Calculations on Y2Pt2Al (Immm) with r2SCAN meta-GGA yield a NN Pt–Al separation of 2.58 Å and a NN Y–Pt separation of 2.98 Å.
With r²SCAN+rVV10, we obtain for the AlP(110)/BaTe(100) interface a work of separation (WoS) of 0.41 J/m2, a shortest distance across the interface of 2.76 Å and an interface dipole (ID) of 1.23 eV.
With M08-SO, we obtain for GaAl3N4 (C2/m) (-1.5% (001) biaxial strain, out-of-plane dimension fixed) a theoretical bandgap of 8.09 eV. In the lab, Al0.75Ga0.25N (alloy, wurtzite, P63mc) shows a band gap of 5.25 eV (film, 300 K, deep-UV photoluminescence).
Calculations on HfO2 (P42/nmc) (-1% uniaxial strain along [110]) with HSE06+BSE yield a 589 nm refractive index with excitonic contributions included of 2.249. Experiment gives unstrained HfO2 (phase not stated) a refractive index of 1.95 (infrared).
Calculations on C7H5Cl2FN2O3 (P-1) with r²SCAN+rVV10 yield a shortest C–C bond length of 1.38 Å and a NN C–Cl separation of 1.72 Å.
With r²SCANh, we obtain for Cd7InP16 (P1) a theoretical electronic band gap Eg with SOC included of 0.80 eV and an energy above the convex hull of competing phases of 48 meV/atom.
Calculations on PdSiSe3 (C2/m) (T/K = 300) with r²SCAN+rVV10 yield an a-axis lattice thermal conductivity of a single 100 nm grain of 0.65 W/(m·K), a κL along b in a single 100 nm grain of 16 W/(m·K) and a grain-interior phonon thermal conductivity parallel to c at 100 nm grain size of 0.80 W/(m·K).
With PET-OMat-S (machine-learned potential), we obtain for LuZrN2 (P4/mmm) a B0 of 207 GPa.
With PET-OMat-S (machine-learned potential), we obtain for Zr2AuZn3 (R-3m) a volume of 17.6 Å³ per atom.
Calculations on the Ru5Si3(110)/hexagonal Si3N4(10-10) interface with r²SCAN+rVV10 yield a shortest distance across the interface of 1.92 Å and an interface dipole (ID) of -0.56 eV.
With r²SCAN+U, we obtain for TaNbV2O6 (R3) a C11 of 250 GPa, a C12 of 122 GPa, a C13 of 156 GPa, a C33 of 264 GPa, a C44 of 105 GPa and a C14 of -25.5 GPa.
With r2SCAN meta-GGA, we obtain for BaBi2Al2O7 (R32) a formation energy relative to the convex hull of 45 meV/atom, an E_coh per atom of 5.24 eV/atom, a density of 5.63 g/cm³ and a SOC-corrected formation energy of -2.371 eV/atom.
Calculations on CuAsS2 (Pnma) with r²SCAN+rVV10 yield an E_form of -0.23 eV/atom.
Calculations on TiAl(101) in contact with CaF2(110) (fluorite type) with r²SCAN+rVV10 (remark: this method failed a lab check: a work of adhesion's change between two substrates) yield an interfacial cleavage energy of 0.68 J/m2, a work of adhesion Wad (at most 2γ_metal) of 0.68 J/m2 and a Young–Dupré contact angle of 132 °.
Calculations on HfPtZn (Cmcm) with r2SCAN meta-GGA yield a C11 of 260 GPa, a C12 of 147 GPa, a C13 of 111 GPa, a C22 of 216 GPa, a C23 of 147 GPa and a C33 of 265 GPa.
Calculations on BaIrGa2 (Cmcm) with DFT (PBEsol) yield an E_form of -0.50 eV/atom.